Simulation summary

tetragonal Hf2Pd3Ag [#99] | AM05 | volume per atom 16.7 A^3/atom
orthorhombic La2PtAu [#38] | DFT (r2SCAN) | volume per atom 26.5 A^3/atom
rhombohedral CsKGa2Cl8 [#148] | r2SCAN+rVV10 | volume per atom 30.0 A^3/atom
trigonal InSiTe3 [#162], +0.8% biaxial strain in the (0001) plane | rVV10 | volume per atom 32.5 A^3/atom
cubic titanium(IV) bromide | r2SCANh | volume per atom 37.9 A^3/atom; vs experimental value: volume = 35.67 Å³/atom (diffraction)
triclinic Al23B50 [#2] | DFT (r2SCAN) | volume per atom 8.6 A^3/atom
monoclinic Rb3KCd2Pb2 [#6] | DFT (PBEsol) | volume per atom 40.4 A^3/atom
K2AgVS4 [Fddd] | DFT-LDA | volume per atom 23.4 A^3/atom; vs experimental value: volume = 26.18 Å³/atom (diffraction)